DFT results

1. Ba3MgO [Pm-3m]: r2SCAN formation energy -1.14 eV/atom
2. Cl8 Fe2 Sb1 [C2/m, No. 12]: HSE06 calculated band gap 0.40 eV
3. Zr3AlC2 MAX phase [P63/mmc], neutral Al vacancy, Al-rich: r2SCAN formation energy 2.33 eV
4. Al1 N3 Y4 [P6$_{3}$/mmc, No. 194]: r2SCAN permittivity at 633 nm (ε1) 1.1, permittivity at 633 nm (ε2) 5.9
5. Ba11InAs9 [Iba2]: r²SCAN+rVV10 distance to the next valence band 0.12 eV
6. Al(OH)2Br·2H2O [C2/c], (100) surface, ending in half a plane of H over half a plane of H and O: r²SCAN+rVV10 outer atoms move out from slab middle (H) -0.03 Å
7. CoIr6Ga5 [Immm]: r2SCAN resistivity times mean free path along worst axis 28.4 ×10⁻¹⁶ Ω m², spin polarisation of current 31 %
8. Mn1 Pt1 Se4 [C2/m, No. 12], at T = 300 K: r²SCAN+rVV10 median speed (heat carriers along the worst direction) 0.61 km/s, median lifetime (heat carriers along the worst direction) 29 ps
9. Ag1 Ca6 Pd3 [P2$_{1}$/m, No. 11]: r2SCAN mean Bader charge (Ca) 1.27 e, mean Bader charge (Pd) -2.00 e, mean Bader charge (Ag) -1.60 e
10. GdOsRhSi2 [I-4m2]: r2SCAN states at Fermi level with spin-orbit coupling 0.32 per eV per atom
11. Ce3Au2Sb3 [P63/mmc]: r²SCAN+rVV10 states at the Fermi level 0.29 per eV per atom
12. Cl6 Cs2 Fe1 Rb1 [Fm$\bar{3}$m, No. 225]: HSE06 calculated least direct gap 3.41 eV
13. Al2 Ba1 Se2 Te2 [Cccm, No. 66], (011) surface: the study of adsorption in HSE06 (starting from r²SCAN+rVV10's structures) adsorption energy of O by HSE06 0.75 eV, adsorption energy of S by HSE06 -0.08 eV, adsorption energy of O less that of S by HSE06 0.83 eV
14. α-GeTe [R3m, No. 160], spin-unpolarized: r²SCAN+rVV10 volume 27.2 Å³/atom; vs lab value: GeTe (Fm-3m): volume 27.27 Å³/atom (diffraction)
15. Au1 Cs1 F6 Rb1 [Cm, No. 8]: r2SCAN electrons per atom (filled shells, Cs 5p) 5.9, band centre from the valence band top (filled shells, Cs 5p) -5.57 eV, electrons per atom (filled shells, Rb 4p) 6.0, band centre from the valence band top (filled shells, Rb 4p) -8.56 eV, electrons per atom (filled shells, Au 5d) 8.3, band centre from the valence band top (filled shells, Au 5d) -4.83 eV
16. Ir2 Pt1 Rh1 [I$\bar{4}$m2, No. 119]: SevenNet-0 (machine-learned potential) formation energy 0.02 eV/atom
17. Mo1 S6 V2 [C2/m, No. 12]: r²SCAN+rVV10 states at the Fermi level per eV per atom of its element (V 3d) 0.52, states at the Fermi level per eV per atom of its element (Mo 4d) 0.53, states at the Fermi level per eV per atom of its element (S 3p) 0.13
18. Br6 Cs1 Pu1 Sr1 [P$\bar{3}$1c, No. 163]: r²SCAN+U field gradient Vzz (Cs) -1.14 ×10²¹ V/m², field gradient's asymmetry (Cs) 0.41, quadrupole coupling size (Cs) 0.095 MHz, highest NQR line (Cs) 0.020 MHz, field gradient Vzz (Sr) 1.03 ×10²¹ V/m², field gradient's asymmetry (Sr) 0.38
19. Au1 Ca6 In5 [Cmmm, No. 65]: r2SCAN shear modulus 20.1 GPa, Young's modulus 51.7 GPa, Poisson ratio 0.29, density 5.10 g/cm³, hydrostatic bulk modulus 40.1 GPa, universal anisotropy index 3.1
20. Al5 Ga1 Zn4 [C2/m, No. 12]: r2SCAN mean Bader charge (Zn) -0.49 e, mean Bader charge (Ga) -0.73 e, mean Bader charge (Al) 0.54 e
21. Al1 C4 Li1 N8 Sr2 [C2/c, No. 15]: r2SCAN mean electron effective mass 0.87 m_e
22. Ge, Hf hopping between interstitial positions, q = +2, unpaired electrons: 2: HSE06 migration barrier (in all three dimensions) 1.66 eV
23. L21 TiCo$_{2}$Al, -1% [110] uniaxial strain: LDA density of states within about 0.2 eV of the Fermi level 0.764 states/eV per atom, mean Fermi velocity 2.491 10⁵ m/s, spin polarisation near the Fermi level 22.14 %, largest spin moment on one atom 0.377 μB; vs lab value: unstrained TiCo2Al (Fm-3m): ordered moment 0.35 μB (for Co)
24. RbAuBr4 [P21/c], electrons: HSE06 with spin–orbit coupling Seebeck coefficient at 300 K (doping 1e+18 per cm³) -709 μV/K, Seebeck coefficient at 300 K (doping 1e+19 per cm³) -510 μV/K, Seebeck coefficient at 300 K (doping 1e+20 per cm³) -312 μV/K, Seebeck coefficient at 300 K (doping 1e+21 per cm³) -108 μV/K
25. BiGaO3/NaSbO3 on SrTiO3(001): a dielectric-dependent hybrid with spin–orbit coupling (remark: this method failed a lab check: barrier for electrons) electron barrier from the first layer into the second -1.57 eV
26. Lu2CuFeO5 [Pmn21]: r²SCAN+U bulk modulus 149 GPa
27. Fe1 Pt9 Rh2 [P4/mmm, No. 123]: r2SCAN electrons per atom (filled shells, Fe 3d) 6.4, band centre from the Fermi level (filled shells, Fe 3d) -4.17 eV, electrons per atom (filled shells, Rh 4d) 8.2, band centre from the Fermi level (filled shells, Rh 4d) -2.58 eV, electrons per atom (filled shells, Pt 5d) 8.9, band centre from the Fermi level (filled shells, Pt 5d) -3.66 eV
28. Ga1 Hf1 Ir2 [Fmmm, No. 69]: HSE06 volume 15.5 Å³/atom
29. Ga1 Os1 Th1 Y1 [Amm2, No. 38], 189Os Mössbauer effect: r2SCAN isomer shift against a source of ¹⁸⁹Ir (Os) -1.57 mm/s
30. B2 Ge1 Rh5 Sc2 [P4/mbm, No. 127]: r2SCAN colour CIELAB (L*) 75, colour CIELAB (a*) -4, colour CIELAB (b*) 4, colour CIELAB (C*) 5
31. MgTiNi2Bi2 [I-42d]: r2SCAN r2SCAN gap without the coupling 0.37 eV
32. LaTiGe3 [P63/mmc]: r2SCAN colour CIELAB (L*) 77, colour CIELAB (a*) 0.00, colour CIELAB (b*) -4, colour CIELAB (C*) 4